{"formula": "BeCuGaSe4Zn", "sg": "I-4, #82", "xc": "PET-OMAD-S (machine-learned potential)", "volume [Å³/atom]": 20.4}
{"formula": "Rb4NaPu3O8", "sg": "R-3m", "xc": "r²SCAN", "volume [Å³/atom]": 17.8}
{"formula": "VO2(M1)", "sg": "P21/c", "xc": "r²SCAN+U", "volume [Å³/atom]": 9.9, "measured": "volume = 9.84 Å³/atom (diffraction)"}
{"formula": "Au4SnSb3 (gold tin antimonide)", "sg": "Imm2, #44", "xc": "r²SCAN", "volume [Å³/atom]": 23.6}
{"formula": "Sn2PtS3Se3", "sg": "P3m1", "case": "+1% uniaxial strain along [1-100]", "xc": "MACE-MPA-0+D3(BJ) (machine-learned potential)", "volume [Å³/atom]": 22.7}
{"formula": "intermetallic La3AgSn3", "sg": "C2/m, #12", "xc": "r²SCAN", "volume [Å³/atom]": 29.8}
{"formula": "Bi2GaIn4P3", "sg": "Imm2, #44", "xc": "PET-OMat-S (machine-learned potential)", "volume [Å³/atom]": 30.2}
{"formula": "MgSe (magnesium selenide)", "sg": "P42/mnm, #136", "xc": "r²SCAN", "volume [Å³/atom]": 27.3}
{"formula": "CdK2S4Si", "sg": "I-42m, #121", "xc": "GGA-PBEsol", "volume [Å³/atom]": 27.4}
{"formula": "As2ScSi2Zr", "sg": "P4mm, #99", "xc": "PET-MAD-S 1.6 (machine-learned potential)", "volume [Å³/atom]": 18.3}
{"formula": "GeSe3Tl2", "sg": "P-1, #2", "case": "+1.5% biaxial strain in the (001) plane", "xc": "GGA-PBEsol", "volume [Å³/atom]": 28.7}
{"formula": "intermetallic HfAg", "sg": "Pmma, #51", "xc": "HSE", "volume [Å³/atom]": 19.6}
{"formula": "Ge2Lu2O7", "sg": "P41212, #92", "xc": "r²SCAN", "volume [Å³/atom]": 12.6, "measured": "volume = 12.57 Å³/atom (diffraction)"}
{"formula": "HgHfN2 (mercury hafnium nitride)", "sg": "P3m1, #156", "xc": "vdW-DF-C09", "volume [Å³/atom]": 13.9}
{"formula": "intermetallic Ti2ZrNi", "sg": "P4/mmm, #123", "xc": "r²SCAN", "volume [Å³/atom]": 16.5}
{"formula": "intermetallic RhSn2", "sg": "Fm-3m, #225", "case": "+2% biaxial strain in the (001) plane", "xc": "r²SCAN+rVV10", "volume [Å³/atom]": 21.5, "measured": "unstrained RhSn2 (I4/mcm): volume = 19.25 Å³/atom (diffraction)"}
{"formula": "Sr3Rh4Cu2", "sg": "C2/m", "xc": "r²SCAN", "volume [Å³/atom]": 21.6}
{"formula": "STe3TiW", "sg": "Cm, #8", "xc": "r²SCAN+rVV10", "volume [Å³/atom]": 24.7}
{"formula": "BiCrF6 (bismuth chromium fluoride)", "sg": "R-3, #148", "xc": "GGA-PBEsol", "remark": "doubtful: two programs disagree under PBEsol", "volume [Å³/atom]": 15.3}
{"formula": "intermetallic Ca2Ir3InGa4", "sg": "P-4m2, #115", "xc": "r²SCAN", "volume [Å³/atom]": 19.0}
{"formula": "intermetallic LaMgGa", "sg": "Pnma, #62", "xc": "r²SCAN", "volume [Å³/atom]": 25.5, "measured": "LaMgGa (P-62m): volume = 25.56 Å³/atom (diffraction)"}
{"formula": "intermetallic NbRuPd", "sg": "C2/m, #12", "xc": "r²SCAN", "volume [Å³/atom]": 15.4}
{"formula": "C13H8N4S4", "sg": "C2/c, #15", "xc": "r²SCAN+rVV10", "volume [Å³/atom]": 12.1}
{"formula": "intermetallic Sc5Rh4Ag", "sg": "P4/mmm, #123", "xc": "r²SCAN", "volume [Å³/atom]": 17.2}